## Mo2RuIr5Al4 [I4/mmm], -1.6% uniaxial strain along [100]
r2SCAN results
minimum optical phonon frequency ω_min at the Γ point (imaginary modes negative): 99.63 cm⁻¹

## ZnGeAs2 [R3m, No. 160]
r2SCAN results
remark: metallic, and in good metals electrons carry most of the heat; the lattice part leaves out scattering by electrons, so may be too high
minimum optical phonon frequency ω_min at the Γ point (imaginary modes negative): 58.95 cm⁻¹
Tr(κL)/3 at 300 K: 14.76 W/mK
basal-plane (⊥ c) lattice thermal conductivity at T = 300 K: 16.58 W/mK
c-axis component of the lattice thermal conductivity tensor at 300 K: 11.11 W/mK
lattice thermal conductivity (κxx + κyy + κzz)/3 at 300 K with one isotope per element: 15.19 W/mK
expt.: ZnGeAs2 (I-42d): thermal conductivity 0.11 W/(cm K) (300 K), thermal conductivity 11 W/(m K) (300 K)

## intermetallic Ti3Ir2NiAl3 [P-62m, No. 189], (0001) biaxial strain, ε = +4.5%
HSE06 results
minimum optical phonon frequency ω_min at the Γ point (imaginary modes negative): 90.50 cm⁻¹

## intermetallic NbZn2Ga [P4/mmm, No. 123], uniaxial strain ε = -0.75% along [100]
HSE06 results
minimum optical phonon frequency ω_min at the Γ point (imaginary modes negative): 155.5 cm⁻¹

## manganese iron silicide MnFe2Si [Fm-3m, No. 225], (110) biaxial strain, ε = +0.8%
HSE06 results
remark: doubtful
minimum optical phonon frequency ω_min at the Γ point (imaginary modes negative): -42.15 cm⁻¹

## MgHgS2 [Pmc21]
PET-OMat-S+D3(BJ) (machine-learned potential) results
minimum optical phonon frequency ω_min at the Γ point (imaginary modes negative): 20.57 cm⁻¹

## cadmium mercury zinc telluride CdHg2Zn2Te5 [R3m, No. 160]
PBEsol results
minimum optical phonon frequency ω_min at the Γ point (imaginary modes negative): 18.40 cm⁻¹

## WSi5C6 [C222, No. 21]
PBEsol results
minimum optical phonon frequency ω_min at the Γ point (imaginary modes negative): 151.8 cm⁻¹